Calculated properties

r2SCAN run on CaMg2N2 (calcium magnesium nitride) in P-3m1 finished: D_calc = 2.97 g/cm3, E_hull (compound itself excluded from the hull) = -47 meV atom⁻¹, cohesive energy (E_coh) = 4.01 eV/atom
r2SCAN run on BaMg3Pd in Pm-3m finished: formation energy = -0.33 eV/atom
r2SCAN run on CoFe3S4 (cobalt iron sulfide) in I-42m finished: V/N = 18.6 Å^3/atom
r2SCAN run on ScCoSb (scandium cobalt antimonide) in P-62m finished: ħω_p = 1.34 eV, r.m.s. Fermi speed = 2.71 ×10⁵ m/s, ρλ = 77.0 ×10⁻¹⁶ Ω m², min. plasma freq. = 1.22 eV, max. plasma freq. = 1.55 eV, ρλ along the most favorable axis = 60.6 ×10⁻¹⁶ Ω m²
r2SCAN run on intermetallic CaPt2Ga2 in I4/mmm finished: formation energy = -0.89 eV/atom
TASK run on ordered Ga0.75Al0.25Sb0.5As0.5 in Pmm2 finished: direction-averaged hole mass m_h (harmonic mean) = 0.144 m_e
PBEsol run on intermetallic InAl2 in P-3m1, -1% biaxial strain in the (0001) plane finished: electronic density of states near the Fermi level (within about 0.2 eV) = 0.416 states/eV per atom, Fermi velocity averaged over the Fermi surface = 12.97 10⁵ m/s, energy difference ΔE with respect to the unstrained lattice = 1.735 meV atom⁻¹, direction-averaged in-plane stress σ_ip (positive for tension) = -1.516 GPa
r2SCAN run on HfTi2C2 in R-3m finished: formation energy = -0.84 eV/atom
r2SCAN+rVV10 with HSE06 band edges run on P4/nmm BiOBr(001)/P-43m Cu3NbSe4(100) heterointerface finished: valence band offset ΔE_v (positive if lower in Cu3NbSe4) = -2.43 eV, conduction band offset ΔE_c (positive if lower in Cu3NbSe4) = -1.79 eV
r2SCAN run on MoFe14Ge (molybdenum iron germanide) in Cmmm finished: Ge quadrupolar coupling constant C_Q (absolute value) = 14.2 MHz, highest NQR transition frequency for Ge = 2.16 MHz
r2SCAN+U+rVV10 run on AgNiF2 in R-3m finished: principal EFG component V_zz at the F site = -2.61 ×10²¹ V/m², electric field gradient asymmetry η at the fluorine nucleus = 0.00
r2SCAN+rVV10 with HSE06 band edges run on In(001)/single-layer BiOI junction (remark: this method failed a lab check: a barrier's change between two contacts, against spectra) finished: Schottky barrier height for holes = 2.492 eV
r2SCAN run on LiRuF6 (lithium ruthenium fluoride) in R-3 finished: mean Bader effective charge Q_B of Li = 0.93 e, mean Bader effective charge Q_B of Ru = 2.57 e, mean Bader effective charge Q_B of F = -0.58 e
r2SCAN with HSE06 band edges run on Cu2HfTe2Se in C2/m, Te-site F (F_Te), site 4i at 0.42 0 0.63 finished: (+/0) defect level above the top of the valence band = 0.82 eV, donor ionization energy (+/0) = 0.07 eV
r2SCAN run on intermetallic Mg5Cu4 in C2/m finished: mean Bader effective charge Q_B of Mg = 1.49 e, mean Bader effective charge Q_B of Cu = -1.86 e
r2SCAN+rVV10 run on Tl2US2F2 in C2/m finished: total magnetic moment per atom = 0.29 Bohr magnetons per atom
r2SCAN run on Hf4ZnIn2 in Cmmm finished: R at λ = 450 nm = 57 %, R at λ = 550 nm = 56 %, R at λ = 633 nm = 54 %, R at λ = 650 nm = 53 %
r2SCAN run on Sr2Rh4Bi3 in Cmce finished: mean Bader effective charge Q_B of Sr = 1.34 e, mean Bader effective charge Q_B of Rh = -0.70 e, mean Bader effective charge Q_B of Bi = 0.04 e
HSE06 run on zircon-type ScVO4 in I41/amd, -3.6% uniaxial strain along [001] finished: V/N = 11.6 Å^3/atom; vs lab value: unstrained ScVO4 (I41/amd): volume 11.79 Å³/atom (296 K, diffraction)
r2SCAN run on Tl6TeO6 in R-3 finished: principal EFG component V_zz at the Tl site = 23.6 ×10²¹ V/m², electric field gradient asymmetry η at the thallium nucleus = 0.76, principal EFG component V_zz at the Te site = 0.38 ×10²¹ V/m², electric field gradient asymmetry η at the tellurium nucleus = 0.00, principal EFG component V_zz at the O site = 9.73 ×10²¹ V/m², electric field gradient asymmetry η at the oxygen nucleus = 0.13
r2SCAN+rVV10 with HSE06 band edges run on 1L-SnSb2Te4/1L-GeS finished: conduction band offset ΔE_c (positive if lower in GeS) = -1.30 eV
r2SCAN with spin–orbit coupling run on intermetallic FeNiIr6 in P4/mmm finished: spin magnetisation = 0.23 T
r2SCAN with HSE06 band edges run on AgGeSbO5 in C2/c, Sb-site Si (Si_Sb) (remark: further charges may be stable) finished: zero-phonon line for electron capture in charge state 0 = 0.90 eV, lattice relaxation energy for electron capture by the 0 charge state = 0.76 eV, mean phonon energy of the q → q − 1 electron-capture transition with q = 0 = 56 meV, lower limit of the Huang-Rhys parameter for electron capture at q = 0 = 13.7, classical barrier for nonradiative electron capture in the 0 charge state = 0.01 eV
HSE06 run on Rb3LaCe2Se6 in C2/m finished: calculated band gap E_g = 3.02 eV